Compound & Symmetry & Case & measured & Method & Remark & Result \\
\hline
Pb2Cs2I2Cl3Br & Amm2 & - & - & HSE & doubtful: it includes the strain energy of another functional's geometry & energy of mixing from Cs2Pb2Cl5Br and Cs2Pb2I5Br in the Amm2 structure 6.690 meV/atom \\
HfZrAs2S2 & Imm2 & - & - & r²SCAN & - & states at the Fermi level per eV per atom of its element (Hf 5d) 0.29; states at the Fermi level per eV per atom of its element (Zr 4d) 0.34; states at the Fermi level per eV per atom of its element (As 4s) 0.006; states at the Fermi level per eV per atom of its element (As 4p) 0.15; states at the Fermi level per eV per atom of its element (S 3p) 0.056 \\
Hf3AsP2 & P6_3/mmc & - & - & r²SCAN & - & band centre from the Fermi level (filled shells, P 3p) -4.70 eV \\
Y2Mn2Si2C & C2/m & (001) surface, ending in Si over Y & - & r²SCAN & - & moment within spheres of topmost atoms (Mn) 2.39 μB \\
RuPdAg2F8 & P-1 & - & - & r²SCAN & - & net magnetic moment 0.00 μB/atom \\
Pd5Ni & Cmmm & - & - & HSE & - & calculated band gap 0.00 eV \\
CuGdO3 & Pbcm & - & - & HSE06, on the structure from r2SCAN, of the electrons alone, at long wavelengths & - & birefringence in HSE06 0.555; refractive index in HSE06 2.316 \\
ZB gallium arsenide & - & complex of tellurium incorporated on the arsenic sublattice and tin incorporated on the gallium sublattice & - & HSE & - & transition level above valence band (+2/0) 1.14 eV; transition level below conduction band (+2/0) 0.21 eV \\
Rb3Ca2BiO6 & C2/m & - & - & r²SCAN & - & mean electron effective mass 0.60 m_e \\
Co5Fe6Mn & Cmmm & - & - & r²SCAN & - & elastic constant (C11) 333 GPa; elastic constant (C12) 65.4 GPa; elastic constant (C13) 134 GPa; elastic constant (C22) 346 GPa; elastic constant (C23) 136 GPa; elastic constant (C33) 271 GPa \\
BaV(SO4)2 & R-3 & - & - & r2SCAN+U & - & vibrational free energy (50 K) 90 meV/atom; vibrational free energy (100 K) 88 meV/atom; vibrational free energy (200 K) 78 meV/atom; vibrational free energy (298 K) 62 meV/atom; vibrational free energy (600 K) -19 meV/atom; vibrational free energy (1000 K) -177 meV/atom \\
Ba2SnTe2S2 & P21/m & - & - & r2SCAN+rVV10 & - & hole mass (along b) 0.30 m_e; hole mass (at 4° from the normal to the ab plane) 1.2 m_e; hole mass (at 4° from a) 1.3 m_e \\
Mo2W3Nb4 & P-3m1 & - & - & r²SCAN & - & calculated band gap 0.00 eV \\
copper indium telluride & I-42d & - & bulk modulus = 45.4 GPa & r²SCAN & - & bulk modulus 49 GPa \\
Pt2Co3Fe4 & Imm2 & - & - & EAM (force field) & - & lowest optical phonon at the zone centre (negative if imaginary) 89.72 cm⁻¹ \\
zinc iodide & P-3m1 & on the lattice of ZnAt2 & unstrained ZnI2 (I41/acd): band gap = 4.75 eV & rVV10 & - & calculated smallest direct gap 1.854 eV \\
BiNbZr3 & C2/m & - & - & r²SCAN & - & unscreened plasma energy of free electrons 2.58 eV; least unscreened plasma energy over polarisations 2.06 eV; lowest plasmon 17.09 eV; sunlight absorbed by an opaque piece 42 %; daylight through a 10 nm film 19 %; width of hyperbolic range 0.00 eV \\
MoTi2Cd & P4/mmm & - & - & GGA-PBEsol & - & formation energy -0.14 eV/atom \\
ruthenium monosilicide & Pmmn & - & RuSi (cubic): density = 8.246 g/cm³ & r²SCAN & - & density 8.133 g/cm³; mean distance to the nearest neighbour 2.399 Å; lattice constant a 3.083 Å; lattice constant b 3.092 Å; lattice constant c 5.533 Å; mean distance from the Ru site to its 10 nearest neighbours 2.719 Å \\
InPt2Gd & P6_3/mmc & 155Gd Mössbauer spectroscopy & - & r²SCAN & - & isomer shift against a source in SmPd3 (Gd) 0.32 mm/s; quadrupole coupling (Gd) -3.64 mm/s; field gradient Vzz (Gd) -8.26 ×10²¹ V/m²; field gradient's asymmetry (Gd) 0.00 \\
Al2GaInCl8 & P-3m1 & - & - & r2SCAN+rVV10 & - & hole mass (in the ab plane) 4.6 m_e; hole mass (along c) 8.8 m_e \\
PdYGe & Imm2 & - & - & r²SCAN & - & nearest neighbours (Pd–Ge) 2.54 Å; nearest neighbours (Y–Pd) 2.96 Å; nearest neighbours (Y–Ge) 3.00 Å \\
Tl2RuBr6 & P4/mnc & - & - & r2SCAN+rVV10 & - & energy above hull 0.0 meV/atom; cohesive energy 2.93 eV/atom; density 6.27 g/cm³; formation energy with spin-orbit coupling -0.639 eV/atom \\
SnCr3Ge2 & P6/mmm & - & - & GGA-PBEsol & - & bulk modulus 162 GPa \\
indium niobate & P2/c & neutral indium vacancy, In-rich & - & r²SCAN & - & formation energy 8.87 eV \\
NiAl2O4 & Imma & neutral Ni vacancy, Ni-rich & - & r2SCAN+U & - & formation energy 4.60 eV \\
Co2NbTi3 & P4/mmm & - & - & r²SCAN & - & volume 14.8 Å³/atom \\
Lu2Ti2O7(110) with an Y2Ti2O7(110) overlayer & - & - & - & r2SCAN+rVV10 & - & work of separation 2.66 J/m²; shortest distance across 1.94 Å; interface dipole -0.181 eV \\
Ag7Ga8MoTe4S12 & P1 & - & - & HSE & - & calculated band gap 0.56 eV \\
Al15Ni3Ge4 & Im-3m & - & - & r²SCAN & - & plasma frequency 2.33 eV; rms Fermi velocity 4.20 ×10⁵ m/s; resistivity times mean free path 42.0 ×10⁻¹⁶ Ω m² \\
Cr2PdRbO8 & P-3 & - & - & r²SCAN & - & electrons per atom (filled shells, O 2p) 4.7; band centre from the valence band top (filled shells, O 2p) -3.42 eV \\
β-lithium orthotantalate & - & titanium incorporated on the tantalum sublattice, in the growth that favours it most & - & r2SCAN with HSE06 band edges & further charges may be stable & formation energy with Fermi level at valence band top (charge +1) 0.42 eV; formation energy with Fermi level at valence band top (charge 0) 1.28 eV; formation energy with Fermi level at valence band top (charge -1) 2.70 eV; formation energy with Fermi level at valence band top (charge -2) 8.43 eV \\